We ran r²SCAN on K₂NaSbO₄ (space group I-4, tetragonal) and found that its volume is 18.1 A^3/atom.
As measured, Mg2NF (I41/amd) has a volume of 11.00 Å³/atom (diffraction). When Mg₂NF (space group Fd-3m, cubic) is calculated with PET-MAD-S 1.6 (machine-learned potential), the volume is 10.9 A^3/atom.
We ran r²SCAN on Ba₂Ca₆Rh (space group Fm-3m, cubic) and found that its volume is 43.1 A^3/atom.
When Rh₄NiAuZn₆ (space group I4/mmm, tetragonal) is calculated with MACE-MPA-0 (machine-learned potential), the volume is 13.9 A^3/atom.
We ran r²SCAN on BaCa5O6 (space group C2/m) (+1.5% biaxial strain in the (001) plane) and found that its volume is 15.4 A^3/atom.
When LuScMnFe3C4 (space group C2) is calculated with PBEsol, the volume is 10.4 A^3/atom.
As measured, YIr (Pm-3m) has a volume of 19.65 Å³/atom (diffraction). When YIr (space group P6₃/mmc, hexagonal) is calculated with PET-OMat-S (machine-learned potential), the volume is 23.1 A^3/atom.
We ran r²SCAN+rVV10 on C₁₁H₈BrN₃O₃ (space group P2₁, monoclinic) and found that its volume is 10.7 A^3/atom.
When Rb₂LiSbF₆ (space group Fm-3m, cubic) is calculated with r²SCAN, the volume is 15.8 A^3/atom.
Measurements on unstrained CaZn2As2 (P-3m1) find a volume of 21.03 Å³/atom (diffraction). We ran PBEsol on CaZn₂As₂ (space group P-3m1, trigonal) ((0001) in-plane biaxial strain of -2%) and found that its volume is 19.8 A^3/atom.
In experiments on Sb2S3 (Pnma), the volume is 24.36 Å³/atom (diffraction). We ran r²SCAN+D4 on stibnite Sb2S3 (space group Pnma) and found that its volume is 24.9 A^3/atom.
When SmNi2As2 (space group I4/mmm) is calculated with r²SCAN, the volume is 16.3 A^3/atom.
When ScTiCo₄ (space group F-43m, cubic) is calculated with SevenNet-0 (machine-learned potential), the volume is 12.8 A^3/atom.
We ran r²SCAN on La₃Ag₂Al (space group P4/mmm, tetragonal) and found that its volume is 27.7 A^3/atom.
When LaPt₂Ga₂ (space group I4/mmm, tetragonal) is calculated with r²SCAN, the volume is 19.8 A^3/atom.
We ran r²SCAN+rVV10 on C14H14N2O4S (space group P-1) and found that its volume is 9.6 A^3/atom.
When NaCaSn₃GeAs₄ (space group R-3m, rhombohedral) is calculated with r²SCAN+rVV10, the volume is 25.3 A^3/atom.
We ran r²SCAN on Ba₃₂Y₁₅CuO₄₈F₁₆ (space group Cm, monoclinic) and found that its volume is 18.4 A^3/atom.
We ran r²SCAN+U on CaLaFeVO₆ (space group P1, triclinic) and found that its volume is 11.5 A^3/atom.
We ran r²SCAN on Y3Pt2Ga7 (space group Cmmm) and found that its volume is 19.4 A^3/atom.
When Na₂LaTlI₆ (space group R3, rhombohedral) (at 1 GPa) is calculated with PET-OMAD-S (machine-learned potential), the volume is 38.7 A^3/atom.
We ran r²SCAN on CdGeTeO6 (space group P312) and found that its volume is 12.0 A^3/atom.
When ZnIn₂SnO₆ (space group R3, rhombohedral) is calculated with r²SCAN, the volume is 12.1 A^3/atom.
When a random alloy of GaTe0.5Se0.5 (space group P63/mmc) is calculated with r²SCAN+rVV10, the volume is 27.7 A^3/atom.